Task: estimate the r²SCAN+D4 result for antimony pentachloride (SbCl5) (P63/mmc).
Answer: lowest optic-mode frequency ω_opt,min -13 cm⁻¹ and highest phonon frequency at Γ with the non-analytical term correction 401 cm⁻¹

Q: What does a learned potential, on a structure that the potential relaxed and DFT didn't give for Sb3 Sr5 (P4/mmm)?
A: The MLIP-relaxed volume (no DFT relaxation) is 37.53 A^3/atom, the MLIP formation energy (MLIP-relaxed structure, no DFT relaxation) is -1.006 eV/atom and the MLIP energy above competing phases (MLIP-relaxed structure, no DFT relaxation) is 149 meV/atom.
Measurements on Sb3 Sr5 (Pnma) find a volume of 36.32 Å³/atom (130 K, diffraction).

Task: estimate the DFT-LDA result for Bi1 Li1 Mg1 (F-43m).
Answer: cell volume per atom 21.8 A^3/atom

Task: estimate the r²SCAN+U result for manganese tetrafluoride (MnF4) (I4/mmm).
Answer: largest atomic magnetic moment 2.32 μ_B, magnetisation μ0M 0.00 T and energy gain of the FM state over the most stable alternative spin configuration -20 meV per magnetic atom

Q: What does hybrid DFT (HSE06) give for LiBaLaWO6 (P21)?
A: The heat of formation is -2.81 eV/atom.

Task: estimate the DFT (PBE) result for Co2 Ni1 Si6 (P-3m1).
Answer: heat of formation -0.45 eV/atom

Task: estimate the DFT (r2SCAN) result for lithium antimonide (Li3Sb) (Fm-3m) (-0.5% axial strain in the [111] direction).
Answer: cell volume per atom 17.3 A^3/atom
When unstrained Li3Sb (Fm-3m) is measured, the volume is 17.75 Å³/atom (diffraction).

Q: What does HSE (33% exact exchange) defect and phase energies in mass action give for a crystal of ZnTe grown at anion share 0.5 and a temperature of 1000 °C, with phosphorus doping of 10^20.3 per cm³?
A: The solute supersaturation Δμ is 0.542 eV.

Q: What does PET-OMat-S (machine-learned potential) give for hexagonal lithium phosphide (P63/mmc) (+2% isotropic strain within the (0001) plane)?
A: The elastic strain energy is 4.139 meV/atom and the avg. in-plane stress (+ = tension) is 2.165 GPa.

Q: What does r²SCAN+rVV10 give for cristobalite-like germanium diselenide (I-42d)?
A: The crystal density is 4.73 g cm⁻³, the energy above the lowest-energy combination of other phases is -34 meV/atom and the cohesive energy (E_coh) is 3.46 eV/atom.
In the lab, GeSe2 (orthorhombic) shows a density of 4.345 g/cm³. In the lab, GeSe2 (phase not stated) shows a cohesive energy of 3.14 eV per atom (heats of formation).

Q: What does DFT (PBEsol) give for Lu1 Pd2 Si2 (I4/mmm)?
A: The calculated band-gap energy is 0.00 eV.
In experiments on it, the band gap is 0 eV (a metal, no gap).

Task: estimate the r²SCAN+rVV10 result for Cl2 Ir6 Y7 (I4/mmm).
Answer: crystal density 10.04 g cm⁻³, energy above the lowest-energy combination of other phases 34 meV/atom, cohesive energy (E_coh) 6.38 eV/atom and N(EF) 0.25 per eV per atom

Q: What does DFT (r2SCAN) give for Ge1 Mo1 Si1 (I4mm)?
A: The cell volume per atom is 14.2 A^3/atom.

Task: estimate the DFT (r2SCAN) result for ScRu2NbTe2 (P-4m2).
Answer: crystal density 8.23 g cm⁻³ and cohesive energy (E_coh) 5.27 eV/atom

Task: estimate the r²SCAN+rVV10 result for As1 Li1 S4 Sr1 (I-4).
Answer: cell volume per atom 23.2 A^3/atom

Q: What does DFT (PBEsol) give for rutile GeO2 (P42/mnm)?
A: The bulk modulus B0 is 231 GPa.
Experimentally, it has a bulk modulus of 257.6 GPa (rutile, ultrasonics).

Q: What does PBE+D3(BJ) give for an isolated sheet of Bi1 In1 Sb2 Te6 (Cm) (thickness of 2 layers)?
A: The cleavage energy is 0.46 J/m^2.

Task: estimate the HSE06+D3(BJ) result for an isolated sheet of 6H-cadmium iodide (P-3m1) (1L).
Answer: calculated lowest direct bandgap 3.681 eV
As measured, CdI2 (P63mc) has a smallest direct gap of 3.8 eV (at an unstated temperature, by optical reflectivity, on a single crystal).

Q: What does hybrid DFT (HSE06) give for Na1 Nb1 S2 (P63/mmc)?
A: The calculated smallest direct gap is 1.72 eV.

Q: What does DFT (PBEsol) give for nickel(II) sulfide (NiS) (P42/mmc)?
A: The calculated band-gap energy is 0.00 eV.
In experiments on NiS (hexagonal NiAs-type, low-temperature phase, P63/mmc), the band gap is 0.15 eV (single crystal, optical reflectivity).

Q: What does vdW-DF-C09 give for B2 N1 P1 (I-42d) (biaxially strained by +1.5% in the (110) plane, cell otherwise fixed)?
A: The calculated band-gap energy is 2.31 eV.

Task: estimate the DFT (PBEsol) result for B3 N2 P1 (I-4m2).
Answer: cell volume per atom 7.6 A^3/atom

Q: What does DFT (r2SCAN) give for Li2Mn3CuP3 (P4/nmm)?
A: The crystal density is 3.94 g cm⁻³, the energy above the lowest-energy combination of other phases is 10 meV/atom, the cohesive energy (E_coh) is 3.62 eV/atom and the N(EF) is 0.02 per eV per atom.

Task: estimate the r²SCAN, from the optical spectrum result for rock-salt titanium carbide.
Answer: intraband plasma frequency 3.82 eV

Q: What does DFT (r2SCAN) give for GaAlN2 (P3m1)?
A: The Hill-averaged shear modulus GH is 122.4 GPa, the Young's modulus E in the Hill approximation is 306.2 GPa, the energy difference ΔE with respect to the Pmn21 phase is 3.41 meV/atom, the Voigt-Reuss-Hill Poisson ratio ν_VRH is 0.251 and the theoretical Vickers hardness (Hv, empirical model) is 18.49 GPa.

Task: estimate the DFT (r2SCAN) result for Ba1 F1 O2 Sc1 (P4/mmm) (remark: without LO-TO splitting).
Answer: highest optical phonon frequency at Γ 500 cm⁻¹

Q: What does DFT (PBEsol) give for Al4 Fe4 Ni1 W1 (P4/nmm)?
A: The crystal density is 8.14 g cm⁻³ and the N(EF) is 0.32 per eV per atom.

Task: estimate the DFT (r2SCAN) result for Ba3Ga2O5Cl2 (I4/mmm).
Answer: crystal density 5.69 g cm⁻³, energy above the lowest-energy combination of other phases 98 meV/atom and cohesive energy (E_coh) 4.97 eV/atom

Task: estimate the DFT (PBEsol) result for Al1 B1 V1 (Cmcm).
Answer: bulk modulus B0 182 GPa

Task: estimate the GW (G0W0 from PBE) result for wurtzite zinc oxide (P63mc) (biaxially strained by +3.6% in the (0001) plane, cell otherwise fixed).
Answer: calculated lowest direct bandgap 1.761 eV
Measurements on unstrained ZnO (P63mc) find a band gap of 3.44 eV.

Q: What does PBE0@PBE give for rock-salt magnesium oxide (biaxially strained by +2% in the (110) plane, cell otherwise fixed)?
A: The calculated band-gap energy is 6.71 eV.
In experiments on unstrained MgO (Fm-3m), the band gap is 8.0 eV (probably optical gap).

Task: estimate the PBE+D3(BJ) result for β-tin (I41/amd) (biaxially strained by +2.4% in the (001) plane, cell otherwise fixed) (remark: doubtful).
Answer: elastic strain energy 11.19 meV/atom